When ZrCuAl5 in P4/mmm is calculated with r²SCAN, the energy above the hull (EAH) is 90 meV/atom, the cohesive energy of the solid is 4.24 eV/atom, the total DOS at the Fermi energy is 0.47 per eV per atom, the unrenormalized Sommerfeld coefficient γ_0 is 7.70 mJ/(mol K²) and the theoretical density is 4.14 g/cm3.

We ran r²SCAN on Mg₂Zn₂Sn in Cmmm and found that its energy above the hull (EAH) is 104 meV/atom, its cohesive energy of the solid is 2.00 eV/atom, its total DOS at the Fermi energy is 0.32 per eV per atom, its unrenormalized Sommerfeld coefficient γ_0 is 3.75 mJ/(mol K²), its theoretical density is 5.12 g/cm3 and its spin-orbit-corrected formation energy per atom is -0.072 eV/atom.

When ordered In₀.₇₅Al₀.₂₅N in Cm is calculated with r²SCAN, the S_vib(50 K) is 3.0 J/(mol K), the S_vib(100 K) is 10.6 J/(mol K), the S_vib(200 K) is 25.6 J/(mol K), the S_vib(298 K) is 38.8 J/(mol K), the S_vib(600 K) is 68.2 J/(mol K) and the S_vib(1000 K) is 92.4 J/(mol K).

We ran r2SCAN+rVV10 on B₁₈.₆Si₁₈.₆O₅₇.₇N₅ glass (remark: a learned potential made the glass) and found that its vibrational entropy at 300 K is 1.62 k_B per atom and its zero-point energy (ZPE) is 117 meV/atom.

We ran r²SCAN on ZrWAl in Imma and found that its energy above the hull (EAH) is 83 meV/atom, its cohesive energy of the solid is 6.04 eV/atom, its total DOS at the Fermi energy is 0.75 per eV per atom, its unrenormalized Sommerfeld coefficient γ_0 is 5.31 mJ/(mol K²), its theoretical density is 9.31 g/cm3 and its spin-orbit-corrected formation energy per atom is -0.283 eV/atom.

We ran r²SCAN on Ca₂Pt₄Zn₃Al in P-4m2 and found that its energy above the hull (EAH) is 45 meV/atom, its cohesive energy of the solid is 4.34 eV/atom, its total DOS at the Fermi energy is 0.32 per eV per atom, its unrenormalized Sommerfeld coefficient γ_0 is 7.5 mJ/(mol K²), its theoretical density is 9.77 g/cm3 and its spin-orbit-corrected formation energy per atom is -0.817 eV/atom.

When La₂Be₂O₅ in C2/c is calculated with r2SCAN, harmonic, the band-edge frequency ratio f_upper/f_lower of the first phononic bandgap calculated with r2SCAN (1 if no gap exists) is 1, the vibrational zero-point energy at the r²SCAN level is 75.8 meV/atom and the entropy of lattice vibrations at 298 K at the r2SCAN level is 164.7 J/(mol K).

When BaAu₂Zn in R-3m is calculated with r²SCAN, the energy above the hull (EAH) is 46 meV/atom, the cohesive energy of the solid is 3.20 eV/atom, the total DOS at the Fermi energy is 0.43 per eV per atom, the unrenormalized Sommerfeld coefficient γ_0 is 4.04 mJ/(mol K²), the theoretical density is 9.75 g/cm3 and the spin-orbit-corrected formation energy per atom is -0.611 eV/atom.

When Sc₂Mn₂Ni₁₅ in R-3m is calculated with r²SCAN, the energy above the hull (EAH) is 63 meV/atom, the cohesive energy of the solid is 4.63 eV/atom, the total DOS at the Fermi energy is 0.87 per eV per atom, the unrenormalized Sommerfeld coefficient γ_0 is 39.1 mJ/(mol K²) and the theoretical density is 7.80 g/cm3.

We ran r²SCAN on Sc₃Te in Cmcm and found that its minimum optical phonon frequency ω_min at the Γ point (imaginary modes negative) is 81.97 cm-1, its coefficient of linear expansion at 300 K averaged over the three principal axes is 12.25 ×10⁻⁶ K⁻¹, its mean Gruneisen parameter ⟨γ⟩ (300 K) is 1.488, its heat capacity at 300 K under constant pressure is 99.00 J/(mol K) and its standard entropy at 298.15 K is 137.76 J/(mol K).

When SrMgSn in P-62m is calculated with r²SCAN, the energy above the hull (EAH) is 27 meV/atom, the cohesive energy of the solid is 2.90 eV/atom, the total DOS at the Fermi energy is 0.016 per eV per atom, the unrenormalized Sommerfeld coefficient γ_0 is 0.12 mJ/(mol K²), the theoretical density is 4.30 g/cm3 and the spin-orbit-corrected formation energy per atom is -0.641 eV/atom.

When Heusler Co₂TiAl is calculated with r²SCAN, the S_vib(50 K) is 2.4 J/(mol K), the S_vib(100 K) is 17.2 J/(mol K), the S_vib(200 K) is 58.0 J/(mol K), the S_vib(298 K) is 90.8 J/(mol K), the S_vib(600 K) is 156.0 J/(mol K) and the S_vib(1000 K) is 205.6 J/(mol K).

We ran r²SCAN on KBS₂ in R-3c and found that its S_vib(50 K) is 18.8 J/(mol K), its S_vib(100 K) is 46.8 J/(mol K), its S_vib(200 K) is 88.4 J/(mol K), its S_vib(298 K) is 118.4 J/(mol K), its S_vib(600 K) is 178.8 J/(mol K) and its S_vib(1000 K) is 227.6 J/(mol K).

When SiC₀.₁₅₆N₀.₄₀₆ glass (ρ = 2.445 g/cm³) is calculated with r2SCAN+rVV10 (remark: a learned potential made the glass), the vibrational entropy at 300 K is 1.73 k_B per atom and the zero-point energy (ZPE) is 86.5 meV/atom.

We ran r2SCAN+rVV10 on Hf-Lu-O glass (cation ratio Hf:Lu = 53:47) (remark: a learned potential made the glass) and found that its vibrational entropy at 300 K is 2.65 k_B per atom and its zero-point energy (ZPE) is 62.8 meV/atom.

We ran r²SCAN on BaRhGe in P2₁/c and found that its energy above the hull (EAH) is 20 meV/atom, its cohesive energy of the solid is 4.53 eV/atom, its total DOS at the Fermi energy is 0.33 per eV per atom, its unrenormalized Sommerfeld coefficient γ_0 is 2.34 mJ/(mol K²) and its theoretical density is 6.42 g/cm3.

We ran r2SCAN+rVV10 on Sc₃Sb₂Te in Immm and found that its energy above the hull (EAH) is 14 meV/atom, its cohesive energy of the solid is 4.68 eV/atom, its total DOS at the Fermi energy is 0.37 per eV per atom, its unrenormalized Sommerfeld coefficient γ_0 is 5.28 mJ/(mol K²), its theoretical density is 5.57 g/cm3 and its spin-orbit-corrected formation energy per atom is -1.223 eV/atom.

We ran r²SCAN on Y₂ZrP₃ in I4/mmm and found that its energy above the hull (EAH) is 41 meV/atom, its cohesive energy of the solid is 5.74 eV/atom, its total DOS at the Fermi energy is 0.25 per eV per atom, its unrenormalized Sommerfeld coefficient γ_0 is 3.60 mJ/(mol K²) and its theoretical density is 4.72 g/cm3.

We ran r²SCAN on MgTiPt₆ in P4/mmm and found that its energy above the hull (EAH) is 0.0 meV/atom, its cohesive energy of the solid is 5.88 eV/atom, its total DOS at the Fermi energy is 0.65 per eV per atom, its unrenormalized Sommerfeld coefficient γ_0 is 12.32 mJ/(mol K²), its theoretical density is 17.12 g/cm3 and its spin-orbit-corrected formation energy per atom is -0.800 eV/atom.

When Sr₃Sn₅ in Cmcm is calculated with r²SCAN, the energy above the hull (EAH) is 22 meV/atom, the cohesive energy of the solid is 3.34 eV/atom, the total DOS at the Fermi energy is 0.40 per eV per atom, the unrenormalized Sommerfeld coefficient γ_0 is 7.60 mJ/(mol K²), the theoretical density is 5.60 g/cm3 and the spin-orbit-corrected formation energy per atom is -0.631 eV/atom.

We ran r²SCAN on ScPtZn₂ in Pmmn and found that its energy above the hull (EAH) is 24 meV/atom, its cohesive energy of the solid is 3.92 eV/atom, its total DOS at the Fermi energy is 0.39 per eV per atom, its unrenormalized Sommerfeld coefficient γ_0 is 3.68 mJ/(mol K²), its theoretical density is 9.88 g/cm3 and its spin-orbit-corrected formation energy per atom is -0.747 eV/atom.

We ran PBEsol+DMFT on NbMnSb in P4/nmm and found that its Sommerfeld coefficient is 9.180 mJ/(mol K²).

When Pt8Al21 (I41/a) is measured, the formation enthalpy is -2088 kJ/mol (quoted from the de Boer and Pretorius compilations). We ran r²SCAN on Pt₈Al₂₁ in I4₁/a and found that its energy above the hull (EAH) is 0.0 meV/atom, its cohesive energy of the solid is 4.98 eV/atom, its total DOS at the Fermi energy is 0.21 per eV per atom, its unrenormalized Sommerfeld coefficient γ_0 is 14.2 mJ/(mol K²), its theoretical density is 7.87 g/cm3 and its spin-orbit-corrected formation energy per atom is -0.805 eV/atom.

When CuBC4N4 in P-43m is calculated with r2SCAN, harmonic, at constant volume, the harmonic vibrational heat capacity at 298 K calculated with r2SCAN is 164 J/(mol K).

We ran r²SCAN on ZrTa₂B₄ in Immm and found that its energy above the hull (EAH) is 28 meV/atom, its cohesive energy of the solid is 7.56 eV/atom, its total DOS at the Fermi energy is 0.14 per eV per atom, its unrenormalized Sommerfeld coefficient γ_0 is 2.31 mJ/(mol K²), its theoretical density is 10.91 g/cm3 and its spin-orbit-corrected formation energy per atom is -0.936 eV/atom.

When Sc₆PS₄ in Cmcm is calculated with r²SCAN, the energy above the hull (EAH) is 30 meV/atom, the cohesive energy of the solid is 5.43 eV/atom, the total DOS at the Fermi energy is 0.53 per eV per atom, the unrenormalized Sommerfeld coefficient γ_0 is 13.8 mJ/(mol K²) and the theoretical density is 3.56 g/cm3.

When BaVNiP₂ in I-4m2 (biaxially strained by -2% in the (001) plane) is calculated with PBEsol+DMFT, the Sommerfeld coefficient is 26.635 mJ/(mol K²).

We ran PBEsol+DMFT on layered LiMoO₂ in R-3m and found that its Sommerfeld coefficient is 2.536 mJ/(mol K²).

We ran r²SCAN on Ca₆Pt₅ in Immm and found that its energy above the hull (EAH) is 38 meV/atom, its cohesive energy of the solid is 4.62 eV/atom, its total DOS at the Fermi energy is 0.28 per eV per atom, its unrenormalized Sommerfeld coefficient γ_0 is 7.2 mJ/(mol K²), its theoretical density is 8.06 g/cm3 and its spin-orbit-corrected formation energy per atom is -0.846 eV/atom.

We ran PBEsol+DMFT at 600 K with a fixed double counting on TaVAl in Imma and found that its magnetic-ion character at the poorer band edge in DMFT, set to 0 if gapless or if a wide band determines the gap is 0.00 % and its electronic heat capacity coefficient by DMFT is 6.54 mJ/(mol K²).

When Ti₃GeN in Cmcm is calculated with PBEsol+DMFT at 600 K with a fixed double counting, the magnetic-ion character at the poorer band edge in DMFT, set to 0 if gapless or if a wide band determines the gap is 0.00 % and the electronic heat capacity coefficient by DMFT is 7.15 mJ/(mol K²).

We ran PBEsol+DMFT on Ti₆VRh₅ in Cmmm and found that its Sommerfeld coefficient is 26.46 mJ/(mol K²).